{"compound": "FeSb2", "space_group": "Pnnm", "measured": "band gap = 0.03 eV (single crystal, thermally activated resistivity)", "method": "HSE06", "computed band gap [eV]": 0.00}
{"compound": "B20 AlPt", "space_group": "P2_13", "measured": "band gap = 0 eV (a metal, no gap)", "method": "GGA-PBE", "computed band gap [eV]": 0.00}
{"compound": "KGe2I5", "space_group": "I4/mcm", "method": "HSE06", "computed band gap [eV]": 1.74}
{"compound": "orthorhombic MgPbS3Zn", "space_group": "Imm2", "system": "2 GPa", "method": "GGA-PBE", "computed band gap [eV]": 0.61}
{"compound": "tetragonal Ba2OSe", "space_group": "P4/mmm", "method": "HSE06@PBE", "computed band gap [eV]": 2.82}
{"compound": "trigonal GaHSiSr", "space_group": "P3m1", "method": "GW (G0W0 from PBE)", "computed band gap [eV]": 0.79}
{"compound": "MgO", "space_group": "Fm-3m", "measured": "band gap = 8.0 eV (probably optical gap)", "method": "PBE+D3", "computed band gap [eV]": 4.78}
{"compound": "hexagonal ILiO3", "measured": "band gap = 4.0 eV (room-temperature experimental gap)", "method": "PBE0@PBE", "computed band gap [eV]": 5.33}
{"compound": "Cs3Rb4PdP2", "space_group": "Cmcm", "method": "r²SCAN", "computed band gap [eV]": 0.00}
{"compound": "Ca3BN3", "space_group": "P4/mmm", "method": "HSE06@PBE", "computed band gap [eV]": 1.63}
{"compound": "Y3In2Al2GaN8", "space_group": "Cm", "system": "+2.4% uniaxial strain along [100], other dimensions held", "method": "PBE0+D3(BJ)", "computed band gap [eV]": 2.93}
{"compound": "B2 IrSc", "method": "LAK", "computed band gap [eV]": 0.00}
{"compound": "RbBiHf2O6", "space_group": "Amm2", "method": "HSEsol", "computed band gap [eV]": 4.64}
{"compound": "cubic BNi2", "space_group": "Fm-3m", "measured": "BNi2 (I4/mcm): band gap = 0 eV (metallic, no gap)", "method": "r²SCAN", "computed band gap [eV]": 0.00}
{"compound": "cubic Cu2O", "space_group": "Pn-3m", "measured": "band gap = 2.1 eV (direct)", "method": "GW (G0W0 from PBE)", "computed band gap [eV]": 1.01}
{"compound": "moissanite-6H (CSi)", "measured": "band gap = 3.03 eV (6H, 300 K)", "method": "BLYP", "computed band gap [eV]": 2.32}
{"compound": "AlB2-type TaB2", "space_group": "P6/mmm", "system": "-3% biaxial strain in the (11-20) plane", "measured": "unstrained TaB2 (P6/mmm): band gap = 0 eV (metallic, no gap)", "method": "r²SCAN", "computed band gap [eV]": 0.00}
{"compound": "triclinic AgI4Na2", "space_group": "P1", "method": "r²SCAN", "computed band gap [eV]": 1.60}
{"compound": "tetragonal PSnSr", "space_group": "P4/nmm", "measured": "band gap = 0 eV (a metal, no gap)", "method": "RPBE+D3", "computed band gap [eV]": 0.00}
{"compound": "cubic C", "space_group": "Fd-3m", "system": "+1.6% [001] uniaxial strain", "measured": "unstrained C (diamond, Fd-3m): band gap = 5.5 eV (298 K)", "method": "GW (G0W0 from PBE)", "computed band gap [eV]": 5.23}
{"compound": "hexagonal Ca3La2Tl3", "space_group": "P6_3/mcm", "method": "GGA-PBE", "computed band gap [eV]": 0.00}
{"compound": "trigonal Ga2InN3", "space_group": "P3m1", "method": "HSE06@PBE", "computed band gap [eV]": 1.55}
{"compound": "KNb3O2N4", "space_group": "C2/c", "method": "r²SCAN+rVV10", "computed band gap [eV]": 1.75}
{"compound": "rhombohedral CTe2Th2", "space_group": "R-3m", "method": "HSE06+D3", "computed band gap [eV]": 0.00}